Simulation summary

With r²SCAN+rVV10, we obtain for ZnMnAl$_{4}$Se$_{8}$ in P$\bar{4}$, no. 81 a largest on-site spin moment (sphere-integrated) of 4.27 μB.

Calculations on manganese hexacyanoosmate(II) in P-31m, No. 162 with DFT (r2SCAN) yield a largest on-site spin moment (sphere-integrated) of 4.23 μB.

Calculations on SrCa$_{2}$RhO$_{6}$ in P2$_{1}$/c, no. 14 with DFT (r2SCAN) yield a largest on-site spin moment (sphere-integrated) of 1.28 μB and an energy of the lowest competing magnetic order relative to the lowest altermagnetic order of -5.6 meV per magnetic atom.

With r²SCAN+U, we obtain for GdCo$_{2}$CmO$_{6}$ in Pmc2$_{1}$, no. 26 a largest on-site spin moment (sphere-integrated) of 6.86 μB.

With DFT (r2SCAN), we obtain for Mg$_{5}$TiIn$_{2}$ in Amm2, no. 38 a largest on-site spin moment (sphere-integrated) of 1.51 μB.

Calculations on Tl$_{4}$Pa$_{3}$NpO$_{12}$ in Im$\bar{3}$m, no. 229 with DFT (r2SCAN) yield a largest on-site spin moment (sphere-integrated) of 1.83 μB.

Calculations on La$_{8}$Co$_{2}$Ir in C2/m, no. 12 with DFT (r2SCAN) yield a largest on-site spin moment (sphere-integrated) of 0.37 μB.

With DFT (r2SCAN), we obtain for Co6Ga5Ge in Cmmm a largest on-site spin moment (sphere-integrated) of 0.82 μB.

Calculations on MnGa$_{2}$Se$_{4}$ in I$\bar{4}$, no. 82 with DFT (r2SCAN) yield a largest on-site spin moment (sphere-integrated) of 4.30 μB. Measurements on it find an ordered moment of 4.8 μB (for Mn, neutron powder diffraction at 4.2 and 3 K).

Calculations on scacchite (MnCl$_{2}$) with r²SCAN+U+rVV10 yield a largest on-site spin moment (sphere-integrated) of 4.50 μB.

Calculations on PuS$_{2}$Br$_{2}$ in C2/m, no. 12 with r²SCAN+rVV10 yield a largest on-site spin moment (sphere-integrated) of 4.15 μB.

Calculations on Gd$_{3}$RuO$_{7}$ in Cmcm, no. 63 with DFT (r2SCAN) yield a largest on-site spin moment (sphere-integrated) of 6.88 μB and an energy of the lowest competing magnetic order relative to the lowest altermagnetic order of -1.4 meV per magnetic atom.

With r²SCAN+U, we obtain for Ca$_{2}$CuIrO$_{6}$ in P$\bar{1}$, no. 2 a largest on-site spin moment (sphere-integrated) of 1.09 μB.

Calculations on KCeZnTe$_{3}$ in Cmcm, no. 63 with r²SCAN+rVV10 yield a largest on-site spin moment (sphere-integrated) of 1.05 μB.

With DFT (r2SCAN), we obtain for Cr2PdAu8 in Immm a largest on-site spin moment (sphere-integrated) of 3.67 μB.

Calculations on WOCl$_{3}$ in P4$_{2}$/mnm, no. 136 with r²SCAN+U+rVV10 yield a largest on-site spin moment (sphere-integrated) of 0.40 μB, an average spin splitting within 1 eV below the valence band maximum of 0.008 eV, an average spin splitting within 1 eV above the conduction band minimum of 0.002 eV and an energy of the lowest competing magnetic order relative to the lowest altermagnetic order of 0.3 meV per magnetic atom.